Computed values

Sr-Al-Bi compound Sr5Al2Bi (space group I4/mcm, No. 140)
functional: r2SCAN
Fermi-level DOS including spin-orbit effects: 0.41 per eV per atom

yttrium bromide (YBr3) (space group R-3, No. 148)
functional: rVV10
average electron effective mass: 1.47 m₀

SrPd2P4, (100) film, about 10 Å thick (on the ordered crystal's own axes), with Sb for the outermost P
functional: vdW-DF-cx
remark: doubtful
average DOS within approximately ±0.2 eV of the Fermi level: 0.167 states/eV per atom

NaCrSi2O6 (space group C2/c)
functional: r²SCAN+U and HSE06
optical permittivity ε_opt: 3.08
ε_ionic: 3.97
index of refraction (n): 1.75
Δn: 0.015
normal-incidence reflectance below the band gap: 0.075
α_el: 10.3 Å³ per formula unit
experiment: refractive index 1.756 (ureyite, at 589 nm, middle principal value)

Sr-Ir-Au-Ga compound SrIrAuGa2 (space group P4/nmm, No. 129)
functional: r2SCAN
minimum Ir–Ga interatomic distance: 2.45 angstrom
minimum Au–Ga interatomic distance: 2.64 angstrom
minimum Sr–Ga interatomic distance: 3.35 angstrom

Ga6P2As3Sb (space group P-4m2, No. 115), (001) in-plane biaxial strain of +3%
functional: HSE06
a: 4.140 angstrom
c-axis lattice parameter: 16.62 angstrom
theoretical density: 4.820 g/cm³
mean nearest-neighbour distance: 2.473 angstrom
distance from antimony to the closest atom in its first coordination shell: 2.612 angstrom
maximum first-shell bond length around antimony: 2.612 angstrom

lanthanum zinc nitride (La2Zn2N3) (space group C2/m, No. 12)
functional: r2SCAN
formation energy from the elements: -0.95 eV atom⁻¹

monoclinic Nb6C5 (space group C2/m)
functional: r2SCAN
high-energy cut-off of the phonon spectrum: 86 meV

titanium vanadium oxide (Ti2VO4) (space group P4322, No. 95)
functional: r²SCAN+U
formation energy from the elements: -2.83 eV atom⁻¹

MoCuP2 (space group P63/mmc)
functional: r2SCAN
λ at the reflectance dip: 630 nm
reflectance at the dip minimum: 45 %

zinc telluride (ZnTe) (space group P6422, No. 181)
functional: HSE06
calculated largest spacing between adjacent energy levels near the Fermi level: 1.351 eV
calculated HOMO-LUMO gap: 1.351 eV
experiment: ZnTe (F-43m): band gap 2.26 eV

yttrium vanadium fluoride (YVF7) (space group P21/c, No. 14)
functional: r²SCAN+U
F_vib(50 K): 55 meV/atom
F_vib(100 K): 53 meV/atom
F_vib(200 K): 41 meV/atom
F_vib(298 K): 21 meV/atom
F_vib(600 K): -78 meV/atom
F_vib(1000 K): -267 meV/atom

Cr-Mn-Al compound Cr2Mn3Al (space group P4/mmm, No. 123)
functional: PBEsol
bulk elastic modulus: 252 GPa

ytterbium osmium oxide (YbOsO3) (space group Cmcm, No. 63)
functional: r2SCAN
bare conduction-electron plasma energy E_p: 1.29 eV
lowest volume plasmon energy E_p: 10.68 eV
α_s (opaque sample): 78 %
visible transmittance T_vis at a film thickness of 10 nm: 80 %
average interband dielectric loss factor ε″ over the 800–2500 nm band: 4.3

MgZn5Se4Te2 (10-10) (space group P31m, No. 157), 12.4 Å thin film
functional: HISS
calculated bandgap energy: 3.21 eV

TlCrGeS3 (space group P21/m)
functional: r²SCAN shifted to the HSE06 gap
calculated E_onset − E_g: 0.48 eV
direct absorption onset at α = 10 μm⁻¹: 2.06 eV
α at 589 nm (direct transitions only): 12 per μm
ideal PCE at 0.5 μm absorber thickness (direct transitions only): 14.2 %

copper rhodium oxide (CuRhO2) (space group P63/mmc, No. 194), conduction electrons
functional: HSE06+SOC
thermopower at 600 K for a doping level of 1e+18 cm⁻³: -679 uV/K
thermopower at 600 K for a doping level of 1e+19 cm⁻³: -481 uV/K
thermopower at 600 K for a doping level of 1e+20 cm⁻³: -286 uV/K
thermopower at 600 K for a doping level of 1e+21 cm⁻³: -120 uV/K

BaCu4TiO(PO4)4 (space group P4/nmm, No. 129)
functional: r2SCAN
net spin moment: 0.00 μB/atom

C14H20CoN10O8 (space group P-1, No. 2)
functional: r²SCAN+rVV10
N 2p orbital occupancy per atom: 3.4
occupied N 2p band center relative to the valence band maximum: -5.47 eV
H 1s orbital occupancy per atom: 0.5
occupied H 1s band center relative to the valence band maximum: -7.94 eV

interface between RhSi and Si (001), with segregated S
functional: r2SCAN
specific interfacial energy: 1.20 J m-2

MgZr2Pd9 (space group P4/mmm)
functional: r2SCAN
average Bader charge of Mg: 1.60 e
average Bader charge of Zr: 1.81 e
average Bader charge of Pd: -0.58 e

manganese cobalt zirconium silicide (MnCoZrSi2) (space group I-4m2, No. 119)
functional: HSE12s
net spin moment: 0.97 μB/atom

thallium mercury tin sulfide (Tl2HgSnS4) (space group I-42m, No. 121)
functional: r²SCAN+rVV10
occupied Sn 5s band center relative to the valence band maximum: -8.65 eV
Sn 5p orbital occupancy per atom: 2.0
S 3p orbital occupancy per atom: 4.7
occupied S 3p band center relative to the valence band maximum: -2.54 eV

Au3TaTe4 (space group P-43m), (110) surface, ending in half a plane of Au2Te2 over AuTaTe2
functional: r²SCAN+rVV10
E_surf: 0.56 J m-2

hafnium cobalt arsenide (Hf2CoAs) (space group P21/m, No. 11)
functional: r2SCAN
mean atomic volume: 17.1 A^3/atom

In-Ga-Sn compound InGaSn6 (space group P4/mmm, No. 123)
functional: r2SCAN
Ga 4p orbital occupancy per atom: 1.7
occupied Ga 4p band centre relative to E_F: -3.96 eV
Sn 5s orbital occupancy per atom: 1.6
occupied Sn 5s band centre relative to E_F: -6.50 eV
Sn 5p orbital occupancy per atom: 2.3
occupied Sn 5p band centre relative to E_F: -3.33 eV

T2-MgAl2C2, hydrogen at an interstitial site
functional: HSE06
(-/+) defect level above the top of the valence band: 1.78 eV
(-/+) defect level below the bottom of the conduction band: 0.71 eV

CuInTi4Se8 (space group R3m)
functional: r2SCAN
Neel temperature: 131 K

strontium magnesium phosphide (SrMg2P2) (space group P-3m1, No. 164)
functional: Meep, on r²SCAN with the gap of HSE06
248 nm extinction ratio as a wire-grid polarizer: 44.0 dB
transmission of the wire grid at 248 nm: 39 %

Zr-Zn-Al compound Zr2Zn3Al (space group R-3m, No. 166)
functional: PBEsol
remark: the magnetic order is undecided
net spin moment: 0.10 μB/atom

sodium barium antimonide (NaBaSb) (space group P-62m, No. 189)
functional: r²SCAN+rVV10
calculated direct gap E_g,dir with spin-orbit coupling included: 1.02 eV

Rb-Cu-Sn compound RbCuSn3 (space group I4mm, No. 107), (001) facet
functional: RPBE
remark: on the Cu side of (001), C next to Cu, O to Cu and Sn, at a higher saddle than the lowest, with the bond at 1.38 Å
DFT-RPBE transition state energy for dissociative chemisorption of CO2: 1.72 eV